## LuRuGe [Pnma, No. 62]
r2SCAN+rVV10 results
bulk modulus: 147 GPa

## NiAsO2 [P1, No. 1], NM calculation
PBEsol results
volume: 12.4 Å³ per atom

## AgZnAlF6 [P-31c], electrons
HSE06 + spin-orbit coupling results
highest power factor over relaxation time (300 K): 3.0 ×10¹⁰ W/(m K² s)
highest power factor over relaxation time (900 K): 17 ×10¹⁰ W/(m K² s)

## Cs2SiP2 [Ibam, No. 72]
r2SCAN + spin-orbit coupling results
undoped Seebeck coefficient with scattering by density of states (900 K): 420 μV/K

## Li2Ag4P6O18·2H2O [P-1, No. 2]
HSE06 results
computed least direct gap: 4.34 eV
computed band gap with spin-orbit coupling: 4.25 eV

## Ba3Sc2O6 [I4/mmm, No. 139], p-type conduction
r2SCAN + spin-orbit coupling results
highest power factor over relaxation time (300 K): 7.4 ×10¹⁰ W/(m K² s)
highest power factor over relaxation time (600 K): 21 ×10¹⁰ W/(m K² s)
highest power factor over relaxation time (900 K): 34 ×10¹⁰ W/(m K² s)

## MnP-type NiSi [Pnma], (001) surface, 5.5 Å film
PET-OMat-S (machine-learned potential) results
surface energy: 1.79 J/m²

## MgSnSb2 [I-42d, No. 122], T/K = 600
r2SCAN+rVV10 results
frequency below which heat is carried in 100 nm grains (50%): 34 cm-1
frequency below which heat is carried in 100 nm grains (90%): 77 cm-1

## LiCo2Ge [Fm-3m, No. 225]
LDA results
volume: 10.2 Å³ per atom
measured: volume 11.41 Å³/atom (diffraction)

## CaGa2Al2 [P4/nmm, No. 129]
r2SCAN results
colour CIELAB (L*): 81
colour CIELAB (a*): 2
colour CIELAB (b*): -5
colour CIELAB (C*): 5

## SrPb2PuO6 [C2/m, No. 12]
r2SCAN results
electron density of states mass: 11 m_e
effective density of conduction states at 300 K: 8.7e+20 per cm³
distance to the next conduction band of its spin: 0.00 eV
distance to the conduction bottom of the other spin: 0.58 eV
hole mass: 4.5 m_e
hole density of states mass: 3.8 m_e

## Na2ScBiSe2S2 [P2/m, No. 10]
LDA results
computed smallest direct gap: 1.746 eV